## RbHgNpTe3 [Cmcm]
r2SCAN+rVV10 results
closest Hg–Te contact distance: 2.79 Å
closest Np–Te contact distance: 3.18 Å
closest Rb–Te contact distance: 3.66 Å

## Ba₂BiO₆Ta [C2/m]
HSE06 hybrid DFT results
computed E_gap: 3.5 eV
expt.: Ba2BiO6Ta (R-3): band gap 3.2 eV (film, 40 nm, optical absorption)